According to r2SCAN meta-GGA, La2Pt3Ge4Si (P-4m2) has a formation energy of -0.9 eV per atom.
According to MACE-MPA-0 (machine-learned potential), LaNiCuGa (R3m) (+3% uniaxial strain along [1-100], other dimensions held) has a lowest optical phonon at the zone centre (negative if imaginary) of 68.13 cm⁻¹.
According to r2SCAN meta-GGA, the (100) surface of ScRhSi2 (Pnma) (Si (out of ScSi) termination above Sc (out of ScSi), Rh, Si, Si, Rh and ScSi) has a work function of 3.9 eV.
According to HSE06 hybrid DFT, ZnMoO4 (zinc molybdate) (Cmcm) has a calculated band gap of 5.2 eV. In experiments on ZnMoO4 (P2/c), the optical gap is 3.17 eV (at an unstated temperature, by optical absorption, on a powder of microcrystals).